DFT results

Ga4Rh2RuY [R-3m, rhombohedral] by DFT (r2SCAN) -> hyperbolic bandwidth 0.00 eV, average imaginary part of the interband relative permittivity (800–2500 nm) 25
C4H7I2NS2 [Cc, monoclinic] by r2SCAN+rVV10 -> stiffness matrix element C44 3.8 GPa, stiffness matrix element C55 4.9 GPa, stiffness matrix element C66 10.9 GPa, stiffness matrix element C15 0.6 GPa, stiffness matrix element C25 0.2 GPa, stiffness matrix element C35 0.0 GPa
half-Heusler SnPtTi by hybrid DFT (HSE06) -> theoretical electronic band gap 1.32 eV
Hg3OCl2 [P-1, triclinic] by r2SCAN+rVV10 -> hole mass m_h at 10 degrees from [011] 1.3 mₑ, hole mass 22° off the (010) normal 1.9 mₑ, m_h* (12° from a) 7.6 mₑ
TaNb2Mo3 [Cmm2], (100) surface, 9.6 Å film by HISS (remark: doubtful: it includes the strain energy of another functional's geometry) -> surface energy σ 3.42 J/m2
Al4Y3GdO12 [Pm, monoclinic], on the lattice of GdY3Sc4O12 by DFT-PBEsol -> hole conductivity effective mass (directional harmonic mean) 1.097 mₑ, largest on-site spin moment 6.890 Bohr magnetons
Mg2Cd4STe5 [P3m1, trigonal] by DFT (r2SCAN) -> lowest q = 0 optical phonon frequency ν_opt (minus sign if imaginary) 19.49 cm-1
IrRh4Y5 [P4/mmm, tetragonal] by DFT (r2SCAN) -> g(E_F) 0.40 per eV per atom
Cd2P3Cl [C2/c] by DFT (r2SCAN) -> atomic volume 22.6 Å3/atom [experiment: Cd2P3Cl (Cc): volume 22.13 Å³/atom (diffraction)]
FeCu3Na4O8 [R-3m, rhombohedral] by r2SCAN+U -> bulk modulus B 126 GPa
YTiAl4 [F-43m] by DFT (r2SCAN) -> net spin moment 0.16 μ_B/atom
Co3VSe4 [P-43m, cubic] by DFT (LDA) -> lowest q = 0 optical phonon frequency ν_opt (minus sign if imaginary) 91.32 cm-1
ordered Hg0.5Zn0.5Se [R3m, rhombohedral] by r2SCAN+rVV10 -> 5d-projected electron count per Hg site in the occupied bands 10, Hg 5d-band center vs. VBM (occupied states) -6.72 eV, 3d-projected electron count per Zn site in the occupied bands 10, Zn 3d-band center vs. VBM (occupied states) -6.91 eV, 4p-projected electron count per Se site in the occupied bands 5.1, Se 4p-band center vs. VBM (occupied states) -2.80 eV
C16H10O2S [P-1] by r2SCAN+rVV10 -> 3p-projected electron count per S site in the occupied bands 3.8, S 3p-band center vs. VBM (occupied states) -2.90 eV
Sr5Ge2N6 [C2/c], Sm on Sr's site, site 8f at 0.16 0.41 0.72, in equilibrium with the phases into which the crystal would decompose by r2SCAN with HSE06 band edges -> defect formation enthalpy with the Fermi energy at midgap 0.28 eV
CuPS4 [P-1, triclinic] by HSE06+D3(BJ) -> hole conductivity effective mass (directional harmonic mean) 1.429 mₑ, G_VRH 8.19 GPa, E_Hill 21.60 GPa, Poisson's ratio (Hill) 0.319
VTaO4 [I41md, tetragonal], temperature: 300 by Boltzmann equation in the hybrid HSE06 -> phonon ⟨Γ/ω⟩ at 300 K (HSE06, BTE) 1.64 %, ratio of coherences' conductivity κ_C to total lattice thermal conductivity at 300 K (Boltzmann equation, HSE06) 4.12 %
MgNiNpO6 [C2/c], 237Np Mössbauer spectrum by DFT (r2SCAN) -> δ(Np) relative to NpAl2 -82 mm/s
AlB2-type TiB2 [P6/mmm], Sn substituting for Ti, 1 in 8 by DFT (r2SCAN) -> ΔE_sub 7.93 eV
SnK2O2 [P212121, orthorhombic] by DFT (r2SCAN) -> highest LO frequency of the IR-active modes 624 cm-1
AlZn3Au4Sr2 [P-4m2, tetragonal] by DFT (r2SCAN) -> ε″ (interband, 0.5 eV) 106, ε″ (interband, 0.75 eV) 62, ε″ (interband, 1 eV) 40, ε″ (interband, 1.25 eV) 29, ε″ (interband, 1.5 eV) 23, ε″ (interband, 2 eV) 16
cubic TaKO3 by r2SCANh -> theoretical electronic band gap 3.43 eV [experiment: band gap 3.6 eV (powder, diffuse reflectance absorption spectroscopy)]
Sn3BaS6 [P21/m, monoclinic] by r2SCAN+rVV10 -> atomic volume 24.5 Å3/atom
Sc2SnSe4 [C2/m] by PET-OMat-S (machine-learned potential) -> atomic volume 27.0 Å3/atom
LiBSe3 [P-1, triclinic] by DFT (r2SCAN) -> closest B–Se contact distance 1.92 Å, closest Li–Se contact distance 2.64 Å
ordered Ga0.2Al0.8P [I-4m2, tetragonal] by PET-OMAD-S+D3(BJ) (machine-learned potential) -> lowest q = 0 optical phonon frequency ν_opt (minus sign if imaginary) 82.38 cm-1, isotropic average of the lattice thermal conductivity tensor at 300 K 37.78 W/m·K, lattice contribution to the thermal conductivity normal to the c axis at 300 K 44.30 W/m·K, orientation-averaged phonon thermal conductivity at 300 K for isotopically pure material 38.23 W/m·K
BeZnSe2 [Pmn21, orthorhombic], at 600 K by DFT (r2SCAN) -> 50% quantile of the κ_L-weighted phonon frequency distribution 52 cm-1, 90% quantile of the κ_L-weighted phonon frequency distribution 138 cm-1
Al4SnSe7 [Pc], Se vacancy, site 2a at 0.37 0.42 0.69 by r2SCAN+rVV10 with HSE06 band edges -> transition level ε(+2/0) measured from the VBM 0.78 eV, transition level ε(+2/0) measured down from the CBM 2.43 eV, transition level ε(0/−2) measured from the VBM 2.54 eV, transition level ε(0/−2) measured down from the CBM 0.67 eV
Ta2Ba2O7 [Imma, orthorhombic] by r2SCAN+D3(BJ)-ATM -> lowest q = 0 optical phonon frequency ν_opt (minus sign if imaginary) -28.24 cm-1, average high-frequency dielectric constant 4.544, isotropically averaged refractive index n(λ → ∞) 2.132
ordered Ba0.5Sr0.5O2 [Cmmm, orthorhombic], +1% biaxial strain in the (100) plane by DFT-PBEsol (remark: without LO-TO splitting) -> highest Γ-point phonon frequency 923 cm-1
Ti8C5 [R-3m, rhombohedral] by DFT (r2SCAN) -> shear modulus 122 GPa, Young's modulus 298 GPa
WCuCsO4 [F-43m, cubic], temperature: 600 by self-consistent phonons (a learned potential corrected by r2SCAN+U, on DFT's structure as the potential relaxed it when warm) -> anharmonicity measure σ without zero-point motion at 600 K from SCPH with an r2SCAN+U-corrected potential 0.48